FeRh2 [I4/mmm]; r²SCAN; maximum on-site magnetic moment 3.38 μB; magnetization 1.56 T; absolute spin polarisation at the Fermi level 50 %; energy advantage of parallel spin alignment over the best alternative arrangement 38.2 meV per magnetic atom
gold indium gallium selenide Au2InGaSe4 [I222]; r2SCAN+rVV10; V/N 25.2 Å^3/atom
delta-gallium selenide [P63mc], 2D sheet, 3-layer; MACE-MPA-0+D3(BJ) (machine-learned potential); cleavage energy 0.34 J/m^2
In2AlAs2Sb [I-4m2]; r²SCAN; V/N 28.5 Å^3/atom
KNiSnO4 [C2]; r²SCAN; V/N 14.4 Å^3/atom
germanium carbide [R-3m], +2% [1-100] uniaxial strain; GFN1-xTB (tight binding); effective mass of electrons 0.14 m0
shandite-type Ni3In2S2; r2SCAN+rVV10; theoretical band gap 0.00 eV
NbS2ICl [Cm]; r2SCAN+rVV10, averaged at 300 K; mean hole effective mass mh* 0.58 m0
sodium lead oxide Na2Pb2O3 [C2/m]; r²SCAN; theoretical density 5.57 g cm⁻³; energy relative to competing phases 34 meV atom⁻¹; E_coh 3.69 eV per atom
SnSe (dopant: Na, doping density: 10^18.8/cm³, growth: 500 °C at anion share 1); VASP (PBEsol); log10 hole carrier concentration (cm-3) 20.11; acceptor level above the valence band maximum 0.00147 eV; log₁₀ of the concentration of compensating charges in cm⁻³ 13.49; chemical-potential supersaturation -0.444 eV
intermetallic IrCu [P4/mmm]; PBEsol; c13 227.7 GPa; c33 265.4 GPa; c44 117.2 GPa; νH 0.358; longitudinal acoustic velocity (polycrystalline average) 4.734 km s⁻¹; speed of sound (shear waves, polycrystal) 2.227 km s⁻¹
TlSbSe2 [P21/m]; r2SCAN+rVV10; net magnetization 0.00 μ_B/atom
GePH [P213]; HSE06; theoretical band gap 2.90 eV
Hg3O(SO4) [Cm]; r²SCAN; theoretical density 7.62 g cm⁻³; energy relative to competing phases 60 meV atom⁻¹; E_coh 2.91 eV per atom
SbS2 [C2/m]; r2SCAN+rVV10; theoretical direct band gap 1.97 eV
Zn3AlPS3 [R3m]; PBE; theoretical density 3.57 g cm⁻³; energy relative to competing phases 14 meV atom⁻¹; E_coh 3.19 eV per atom
Li2BrCl [P4/mmm]; TPSS (remark: doubtful: it includes the strain energy of another functional's geometry); mixing energy relative to LiCl and LiBr in the Fm-3m structure 15.84 meV atom⁻¹
NaCl-type strontium sulfide, under 2 GPa pressure; HSE06; theoretical band gap 3.33 eV; vs observed: SrS (Fm-3m) at ambient pressure: band gap = 4.1 eV
silver copper antimonide AgCu2Sb [P-6m2]; PBEsol; V/N 17.3 Å^3/atom
rock-salt lead telluride [Fm-3m]; GW (G0W0@PBE); theoretical band gap 1.07 eV; vs observed: band gap = 0.19 eV (rock salt, 4 K, earlier experiment)
Sn2SSe [Amm2], -1.5% (001) biaxial strain; HSE06@PBE; theoretical band gap 0.31 eV
hcp lanthanum; PBEsol; V/N 34.6 Å^3/atom; vs observed: La (Fm-3m): volume = 37.03 Å³/atom (diffraction)
wurtzite silicon carbide; HSE06@PBE; theoretical band gap 3.21 eV; vs observed: band gap = 3.33 eV (optical)
sodium nickel arsenide NaNi2As2 [I4/mmm]; r2SCAN+rVV10; theoretical band gap 0.00 eV